* CdI2-type MnI₂: r²SCAN+U calculated density 4.74 g/cm³ [lab value: density 5.04 g/cm³ (CdI2 type, from neutron lattice constants)]
* ScCoB₂ in Pnma: DFT (r2SCAN) formation enthalpy -0.66 eV/atom
* Sm₃Ga₅HfO₁₄ in P1: DFT (r2SCAN) B0 145 GPa
* FeRhO₄, 2D sheet, keeping the FeCoO₄ lattice: DFT (PBEsol) nearest-neighbor distance averaged over all atoms 1.884 Å, thickness excluding van der Waals radii 2.168 Å, Rh-site bond length averaged over the 6 nearest neighbours 1.980 Å
* HB3O5 in P21: QSGW calculated energy band gap 12.35 eV
* AcTh₃N₅ in P3m1: DFT (r2SCAN) calculated density 9.87 g/cm³, formation energy with respect to competing phases 38 meV atom⁻¹, E_coh 6.70 eV/atom
* BaAg₂S₂ in P3̄m1: hybrid DFT (HSE06) calculated energy band gap 2.00 eV
* TiCuSi₂ in P4/nmm: DFT (r2SCAN) calculated density 5.12 g/cm³, formation energy with respect to competing phases -1 meV atom⁻¹, E_coh 4.91 eV/atom, D(EF) 0.47 per eV per atom
* GeBi₂Te₄ in R3̄m, 2D sheet, 1-layer slab: vdW-DF-cx calculated energy band gap 1.08 eV [lab value: bulk GeBi2Te4 (R-3m): band gap 0.18 eV]
* hexagonal GaS, 2D sheet, 4 ML: PET-OMat-S+D3(BJ) (machine-learned potential) cleavage energy 0.30 J/m²
* V₂CoH₆ in Immm: DFT (r2SCAN) volume 6.3 Å³ per atom
* kotulskite (PdTe): PET-OMAD-S (machine-learned potential) wavenumber of the lowest-lying optical phonon at the Brillouin zone centre (negative if imaginary) 83.59 cm⁻¹
* β-Na₃SbS₄: an independent-particle absorption spectrum (r²SCAN, shifted to HSE06's gap) optical anisotropy Δn (589 nm) 0.000, refractive index at 589 nm 2.26, calculated energy of the absorption threshold above the fundamental gap 0.49 eV
* Ti₃W₂O₁₁Cl₂ in P1: r²SCAN+rVV10 B0 72 GPa
* Pt2Si in I4/mmm: DFT (r2SCAN) ρ(300 K) 4.2 μΩ-cm [lab value: Pt2Si (I4/mmm): resistivity 35.2 μΩ cm (film, 295 K, four-point probe)]
* Rb₂Mo₄O₁₃ in C2/m: DFT (r2SCAN) volume 15.1 Å³ per atom